L12 Pd₃Sn [Pm3̄m]
functional: r2SCAN
volume: 16.1 Å³/atom
measured: volume = 15.71 Å³/atom (diffraction)

La4PTe3 [I4/mmm]
functional: PET-OMat-S (machine-learned potential)
lowest optical phonon at the zone centre (negative if imaginary): 47.35 cm⁻¹

LaAgOS [P4/nmm]
functional: HSE06
formation energy: -2.14 eV/atom

C₁₂H₂₈Cl₂CuN₄O₂ [P1̄]
functional: HSE06
sizes of the largest moments within atomic spheres (Cu): 0.68 μB

Ruddlesden-Popper SrLa₂Al₂O₇ [I4/mmm], Sr-site Y
functional: HSE06
remark: further charges may be stable
transition level above valence band (+1/0): 4.35 eV
transition level below conduction band (+1/0): 0.02 eV

C₁₂H₈Br₂MnN₄ [Pnnm]
functional: r2SCAN+rVV10 shifted to the HSE06 gap
onset of direct absorption at 1 per μm: 2.82 eV
calculated onset above band gap: 0.05 eV
onset of direct absorption at 10 per μm: 4.86 eV
direct absorption at 589 nm: 0.00 per μm
efficiency of an ideal solar cell 0.5 μm thick by direct absorption: 5.5 %

Ba₆Y₂Al₄O₁₅ [P2/c]
functional: r2SCAN + SOC
valence spin splitting: 0.00 meV
valence spin splitting coefficient α: 0.00 eV Å
conduction spin splitting: 0.00 meV
conduction spin splitting coefficient α: 0.00 eV Å

SrNiSnAs [Cmcm]
functional: r2SCAN
resistivity times mean free path along worst axis: 29.5 ×10⁻¹⁶ Ω m²